Calculated properties

At the r2SCAN+U level, triclinic NaMoO3 [#2] shows a maximum spin polarization of the current over all directions of 0.0 %, a largest altermagnetic splitting between spin-up and spin-down bands of 0.00 eV and an average altermagnetic spin splitting of 0.000 eV.

According to DFT-PBE, tetragonal BaBe2N2 [#140] has a crystal density of 4.48 g/cc, an energy relative to the most stable decomposition products of -105 meV per atom and an atomization energy per atom of 4.95 eV atom⁻¹.

According to PBE+D3(BJ), a 2D form of monoclinic InBr3 [#12] (number of layers: 1) has an energy of cleavage of 0.18 J/m2.

When GeBr2 (P21/c) is measured, the volume is 30.49 Å³/atom (diffraction). According to DFT-r2SCAN, orthorhombic GeBr2 [#62] has a mean atomic volume of 31.8 Å³/atom.